| Formula | Space group | Case | Theory | Remark | Result | experimental value |
|---|---|---|---|---|---|---|
| AuBi$_{4}$Pt | P2$_{1}$/c | - | r2SCAN+rVV10 | - | energy above hull 8 meV/atom; cohesive energy 3.48 eV/atom; states at Fermi level 0.50 per eV per atom; unenhanced Sommerfeld coefficient 7.02 mJ/(mol K²); density 12.75 g/cm³; formation energy with spin-orbit coupling -0.085 eV/atom | - |
| LaNiO3 | R-3c | - | PBEsol+DMFT | - | electronic heat capacity coefficient γ 10.365 mJ/(mol K²) | Sommerfeld coefficient 11.7 mJ/(mol K²) (on a single crystal) |
| Pt$_{2}$Rh | P$\bar{3}$m1 | - | DFT-PBEsol | - | entropy at 298.15 K 113.40 J/(mol K) | - |
| Bi$_{6}$O$_{20}$P$_{4}$Sr | P$\bar{1}$ | - | DFT (r2SCAN) | - | vibrational entropy (50 K) 81 J/(mol K); vibrational entropy (100 K) 229 J/(mol K); vibrational entropy (200 K) 484 J/(mol K); vibrational entropy (298 K) 688 J/(mol K); vibrational entropy (600 K) 1128 J/(mol K); vibrational entropy (1000 K) 1497 J/(mol K) | - |
| Mo$_{3}$N$_{2}$ | R$\bar{3}$m | - | DFT (r2SCAN) | - | energy above hull 15 meV/atom; cohesive energy 5.71 eV/atom; states at Fermi level 0.51 per eV per atom; unenhanced Sommerfeld coefficient 6.00 mJ/(mol K²); density 9.36 g/cm³ | - |
| AuTiV$_{2}$ | Ama2 | - | DFT (r2SCAN) | - | energy above hull 14 meV/atom; cohesive energy 4.59 eV/atom; states at Fermi level 0.84 per eV per atom; unenhanced Sommerfeld coefficient 7.88 mJ/(mol K²); density 9.47 g/cm³; formation energy with spin-orbit coupling -0.261 eV/atom | - |
| ScWN3 | P21/m | - | DFT (r2SCAN) | - | vibrational entropy (50 K) 6.0 J/(mol K); vibrational entropy (100 K) 21.0 J/(mol K); vibrational entropy (200 K) 55.5 J/(mol K); vibrational entropy (298 K) 87.0 J/(mol K); vibrational entropy (600 K) 158.5 J/(mol K); vibrational entropy (1000 K) 218.0 J/(mol K) | - |
| Au$_{4}$GeMg$_{5}$ | P4/mmm | - | DFT (r2SCAN) | - | energy above hull 46 meV/atom; cohesive energy 3.11 eV/atom; states at Fermi level 0.26 per eV per atom; unenhanced Sommerfeld coefficient 6.1 mJ/(mol K²); density 9.17 g/cm³; formation energy with spin-orbit coupling -0.502 eV/atom | - |
| AgPPd$_{4}$ | C2/c | - | DFT (r2SCAN) | - | energy above hull 83 meV/atom; cohesive energy 4.07 eV/atom; states at Fermi level 0.35 per eV per atom; unenhanced Sommerfeld coefficient 4.92 mJ/(mol K²); density 9.83 g/cm³ | - |
| BaCuGa$_{2}$Zn | I$\bar{4}$m2 | - | DFT (r2SCAN) | - | energy above hull 84 meV/atom; cohesive energy 2.92 eV/atom; states at Fermi level 0.60 per eV per atom; unenhanced Sommerfeld coefficient 7.10 mJ/(mol K²); density 6.33 g/cm³ | - |
| MoRu$_{3}$ | Imm2 | - | DFT (r2SCAN) | - | energy above hull 32 meV/atom; cohesive energy 6.15 eV/atom; states at Fermi level 0.83 per eV per atom; unenhanced Sommerfeld coefficient 7.80 mJ/(mol K²); density 11.86 g/cm³ | - |
| GeHf$_{3}$O$_{8}$ | I$\bar{4}$2m | - | r2SCAN+rVV10, harmonic, at constant volume | - | harmonic heat capacity at 298 K by r2SCAN 218 J/(mol K) | - |
| C$_{3}$Hf$_{2}$Mo$_{2}$ | C2/m | (110) slab, 9.0 Å slab | PBEsol+DMFT | - | electronic heat capacity coefficient γ 9.401 mJ/(mol K²) | - |
| Cu$_{4}$Ni$_{4}$Rh | I4/mmm | (100) slab, 7.6 Å slab | PBEsol+DMFT | - | electronic heat capacity coefficient γ 88.065 mJ/(mol K²) | - |
| RhRuZr$_{2}$ | P4/mmm | - | DFT (r2SCAN) | - | energy above hull 48 meV/atom; cohesive energy 6.53 eV/atom; states at Fermi level 0.77 per eV per atom; unenhanced Sommerfeld coefficient 7.24 mJ/(mol K²); density 9.18 g/cm³ | - |
| In2Ga3P3S3 | Pmm2 | - | DFT (r2SCAN) | - | isochoric heat capacity (50 K) 69 J/(mol K); isochoric heat capacity (100 K) 136 J/(mol K); isochoric heat capacity (200 K) 216 J/(mol K); isochoric heat capacity (298 K) 244 J/(mol K); isochoric heat capacity (600 K) 266 J/(mol K); isochoric heat capacity (1000 K) 272 J/(mol K) | - |
| GeNbSc | P4/nmm | (001) slab, 7.4 Å slab | PBEsol+DMFT | - | electronic heat capacity coefficient γ 7.845 mJ/(mol K²) | - |
| S$_{2}$SiY$_{3}$ | Immm | - | DFT (r2SCAN) | - | energy above hull 0.0 meV/atom; cohesive energy 5.70 eV/atom; states at Fermi level 0.26 per eV per atom; unenhanced Sommerfeld coefficient 3.72 mJ/(mol K²); density 4.39 g/cm³ | - |
| Ba2Ag2Sn | C2/c | - | DFT (r2SCAN) | - | energy above hull 25 meV/atom; cohesive energy 3.10 eV/atom; states at Fermi level 0.10 per eV per atom; unenhanced Sommerfeld coefficient 1.20 mJ/(mol K²); density 6.54 g/cm³; formation energy with spin-orbit coupling -0.488 eV/atom | - |
| Ca$_{3}$MnN$_{4}$ | Pmn2$_{1}$ | - | DFT (r2SCAN) | - | energy above hull 111 meV/atom; cohesive energy 4.43 eV/atom; states at Fermi level 0.33 per eV per atom; unenhanced Sommerfeld coefficient 6.16 mJ/(mol K²); density 3.11 g/cm³ | - |
| NiRu5Al6 | Immm | - | DFT (r2SCAN) | - | energy above hull 8 meV/atom; cohesive energy 5.55 eV/atom; states at Fermi level 0.65 per eV per atom; unenhanced Sommerfeld coefficient 18.4 mJ/(mol K²); density 7.70 g/cm³ | - |
| Cr$_{4}$Ga | I4/m | - | PBEsol+DMFT | - | electronic heat capacity coefficient γ 11.430 mJ/(mol K²) | - |
| Fe$_{2}$Na$_{3}$S$_{4}$ | Pnma | - | DFT (r2SCAN) | - | isochoric heat capacity (50 K) 58.5 J/(mol K); isochoric heat capacity (100 K) 129.6 J/(mol K); isochoric heat capacity (200 K) 189.0 J/(mol K); isochoric heat capacity (298 K) 207.0 J/(mol K); isochoric heat capacity (600 K) 219.6 J/(mol K); isochoric heat capacity (1000 K) 223.2 J/(mol K) | - |
| As$_{2}$Ni$_{8}$Pt | Cm | - | DFT (r2SCAN) | - | energy above hull 101 meV/atom; cohesive energy 4.49 eV/atom; states at Fermi level 0.83 per eV per atom; unenhanced Sommerfeld coefficient 21.6 mJ/(mol K²); density 10.28 g/cm³; formation energy with spin-orbit coupling -0.072 eV/atom | - |
| Zn2Mn2Nb2O9 | P-3c1 | - | r2SCAN+U | - | vibrational entropy (50 K) 22 J/(mol K); vibrational entropy (100 K) 82 J/(mol K); vibrational entropy (200 K) 212 J/(mol K); vibrational entropy (298 K) 320 J/(mol K); vibrational entropy (600 K) 548 J/(mol K); vibrational entropy (1000 K) 730 J/(mol K) | - |
| Os$_{3}$Si$_{2}$V$_{2}$ | R3m | - | DFT (r2SCAN) | - | energy above hull 10 meV/atom; cohesive energy 6.59 eV/atom; states at Fermi level 0.05 per eV per atom; unenhanced Sommerfeld coefficient 0.77 mJ/(mol K²); density 12.2 g/cm³; formation energy with spin-orbit coupling -0.426 eV/atom | - |
| Be$_{8}$Mg$_{2}$S$_{3}$Se$_{7}$ | P$\bar{4}$m2 | element: Mg | a learned potential, harmonic, on a structure that the potential relaxed and DFT didn't | - | ratio of the lowest phonon gap's upper edge to its lower (1 if there is no gap) by a learned potential 1.09; zero-point energy by a learned potential 60.6 meV per atom; vibrational entropy at 298 K by a learned potential 422 J/(mol K); mean frequency of Mg's vibrations by a learned potential 284 cm⁻¹; root-mean-square displacement of Mg along one axis at 298 K by a learned potential 0.103 Å | - |
| amorphous Al77Si23 oxynitride with 50% N | - | - | r2SCAN+rVV10 | a learned potential made the glass | vibrational entropy at 300 K 1.43 k_B per atom; zero-point energy 97.0 meV/atom | - |
| CuMg$_{2}$Sr | Cmcm | - | DFT (r2SCAN) | - | energy above hull 25 meV/atom; cohesive energy 2.36 eV/atom; states at Fermi level 0.53 per eV per atom; unenhanced Sommerfeld coefficient 4.96 mJ/(mol K²); density 3.29 g/cm³ | - |
| Al$_{3}$AsP$_{2}$ | Imm2 | - | DFT-PBEsol | - | lowest optical phonon at the zone centre (negative if imaginary) 105.7 cm⁻¹; mean electronic relative permittivity 8.733; mean linear thermal expansion coefficient at 300 K 3.176 10⁻⁶/K; mean Grüneisen parameter at 300 K 0.472; heat capacity at constant pressure at 300 K 126.96 J/(mol K); entropy at 298.15 K 140.52 J/(mol K) | - |
| Sr2IrPdIn4 | Amm2 | - | DFT (r2SCAN) | - | energy above hull 1 meV/atom; cohesive energy 3.66 eV/atom; states at Fermi level 0.42 per eV per atom; unenhanced Sommerfeld coefficient 8.00 mJ/(mol K²); density 7.91 g/cm³; formation energy with spin-orbit coupling -0.605 eV/atom | - |
| CNi$_{2}$ | P4$_{2}$/mnm | - | PBEsol+DMFT | - | electronic heat capacity coefficient γ 2.865 mJ/(mol K²) | - |